First-principles data

compound & symmetry & system & functional & remark & result & measured \\
\hline
Li₄Se₄Ti & No. 121 & - & DFT-HSE06 & - & calculated minimum direct energy gap 3.40 eV; calculated band gap with SOC 2.89 eV & - \\
Y2RuZn3 & R-3m & - & DFT-r2SCAN & - & single-crystal elastic constant C11 150 GPa; single-crystal elastic constant C12 77.0 GPa; single-crystal elastic constant C13 69.3 GPa; single-crystal elastic constant C33 184 GPa; single-crystal elastic constant C44 66.1 GPa; single-crystal elastic constant C14 11.8 GPa & - \\
GeNa₂Se₄Sn & No. 31 & - & r²SCAN+rVV10 & - & minimum Ge–Se interatomic distance 2.36 Å; minimum Sn–Se interatomic distance 2.63 Å; minimum Na–Se interatomic distance 2.82 Å & - \\
BaNi₂Si & No. 59 & dilute boron-on-silicon substitution (BSi) & DFT-r2SCAN & - & heat of solution ΔH_sol at the solubility limit 1.03 eV; volume change ΔV -9.5 Å³ per solute atom & - \\
TiS2 & P63mc & - & DFT-HSE06 & - & calculated band gap with SOC 0.68 eV & TiS2 (P-3m1): band gap = 0.3 eV (give or take 0.1, an indirect gap, at an unstated temperature, by angle-resolved photoemission, on a nearly stoichiometric sample) \\
C₁₆H₁₅ClN₄O₂ & No. 2 & - & r²SCAN+rVV10 & - & main component Vzz of the EFG tensor at Cl 34.6 ×10²¹ V/m²; quadrupole asymmetry parameter for chlorine 0.13; abs(CQ) for Cl 68.4 MHz; highest-frequency Cl NQR line 34.3 MHz & - \\
wolframite-type MgMoO4 & P2/c & - & DFT-r2SCAN & - & Froehlich coupling parameter of the electron polaron 3.02; stabilisation energy of the electron polaron 245 meV; polaron mass for electrons 3.9 m₀; average energy of the polar longitudinal-optic modes 78 meV & - \\
Ni₂Si (101) on a RbLaSe₂ (0001) substrate & - & - & r²SCAN+rVV10 with HSE06 band edges & this method failed a lab check: a barrier's change between two metals on one substrate & barrier height ΦBn 2.71 eV; barrier height ΦBp 0.16 eV & - \\
AsF₄Rb & No. 4 & - & DFT-r2SCAN & - & abs(CQ) for As 177 MHz; highest-frequency As NQR line 89.1 MHz & - \\
BiMn₄Sb₃ & No. 25 & - & DFT-r2SCAN & - & bismuth site moment -0.18 Bohr magnetons & - \\
NbSi2C3 & Imm2 & (010) surface, 9.7 Å film & v2-sregTM & - & density of electronic states g(E) within roughly 0.2 eV on either side of the Fermi level 0.261 states/eV per atom & - \\
Cs2Cu2ZrTe4 & C222 & Hf substituting for Zr, 1 in 4 & DFT-r2SCAN & - & lattice parameter a 6.286 Å; b-axis lattice constant 15.55 Å; c lattice constant 6.286 Å; mean distance between the dopant and its 4 nearest neighbours 2.714 Å; relative change in volume per atom -0.129 % & - \\
Ir₄P₄Sc₃ & No. 71 & - & DFT-r2SCAN & - & small-sphere absorption in water over the 400–700 nm range 9.9 μm²/μm³; small-sphere absorption in water over the 700–1350 nm range 5.9 μm²/μm³ & - \\
CsAuNpS3 & Cmcm & - & r²SCAN+rVV10 & - & energy above the convex hull 0.0 meV per atom; cohesive energy per atom 4.54 eV/atom; calculated density 6.84 g/cm^3; energy of formation including the spin-orbit interaction -1.404 eV/atom & - \\
Ag₁₄Cd₆GdInSe₁₄Sn₆Te₁₄ & No. 1 & - & r²SCAN+rVV10 & the magnetic order is undecided & maximum on-site magnetic moment 7.00 Bohr magnetons; net magnetization 0.05 T; magnetic energy difference ΔE = E_other − EFM (lowest-energy other order) 0.0 meV per magnetic atom & - \\
S₃SnTa & No. 2 & - & r²SCAN+rVV10 & - & ΔHf -0.92 eV/atom & - \\
NaBiF6 & R-3 & - & DFT-HSE06 & - & optical dielectric constant 2.02; index of refraction 1.42; n_max − n_min 0.009; sub-gap reflectivity R 0.030; electronic polarizability αe 7.59 Å³ per formula unit & - \\
MoO₆PaPu & No. 163 & - & DFT-r2SCAN & - & net magnetic moment μ 0.78 μB/atom & - \\
Ba2ZnAs2 & P21/c & - & r²SCAN+rVV10 & - & energy above the convex hull 106 meV per atom; cohesive energy per atom 3.52 eV/atom; calculated density 5.10 g/cm^3 & - \\
Al₃₂CoN₃₁ & No. 215 & neutral nitrogen vacancy defect (VN), at the N-rich extreme & DFT-r2SCAN & - & formation energy 2.76 eV & - \\
Cu2Al2Se3S & C2 & at 300 K & DFT-r2SCAN & - & cubic anharmonic force as a percentage of the harmonic force at classical thermal displacements 20; percent of heat-carrying phonon scattering due to four-phonon processes 13; percentage of κ_lat carried by phonon coherences 2 & - \\
Y4Rh4Ga & C2/m & - & DFT-r2SCAN & - & shear modulus 30.2 GPa; tensile modulus 82.8 GPa; ν 0.37; calculated density 7.48 g/cm^3; bulk modulus 107 GPa; universal elastic anisotropy (AU) 0.47 & - \\
MoGe2 & P6222 & - & DFT-r2SCAN & - & plasma frequency 0.48 eV; rms band velocity at the Fermi level 1.67 ×10⁵ m/s; electrical resistivity times electron MFP 396 ×10⁻¹⁶ Ω m²; minimum plasma energy ħω_p 0.40 eV; ωp,max 0.51 eV; best-axis ρλ 356 ×10⁻¹⁶ Ω m² & - \\
EuCN2 & Pnma & - & DFT-r2SCAN & - & europium site moment 6.74 Bohr magnetons & - \\
BCoSr & No. 129 & - & r²SCAN+rVV10 & - & resistivity–mean free path product along the worst axis 73.9 ×10⁻¹⁶ Ω m² & - \\
CdHgS₄Zn₂ & No. 1 & - & DFT (LDA) & doubtful: it includes the strain energy of another functional's geometry & configurational energy (I4̄ ordering taken as zero) 12.64 meV per atom & - \\
Ag₃F₈HgNa₃ & No. 166 & - & DFT-r2SCAN & - & main component Vzz of the EFG tensor at Na -0.23 ×10²¹ V/m²; abs(CQ) for Na 0.572 MHz; highest-frequency Na NQR line 0.286 MHz; main component Vzz of the EFG tensor at Ag 2.31 ×10²¹ V/m²; quadrupole asymmetry parameter for silver 0.96 & - \\
DyPS4 & I41/acd & Y on Dy's site, site 8b at 0 0.25 0.12, in the growth that favours it most & r²SCAN with HSE06 band edges & - & midgap formation energy -0.06 eV & - \\
AuBaSb₃ & No. 11 & - & r²SCAN+rVV10 & - & Sb 5p orbital occupancy per atom 3.6; centroid of the occupied Sb 5p PDOS (EF = 0) -3.12 eV & - \\
Cu₂GaLaP & No. 107 & - & DFT-r2SCAN & - & g(EF) 0.27 per eV per atom & - \\
WV3S8 & P-6m2 & - & HISS & - & highest spin moment of any atom 1.139 Bohr magnetons & - \\
FeCoRh6 & P4/mmm & - & DFT-r2SCAN & - & ΔHf -0.04 eV/atom & - \\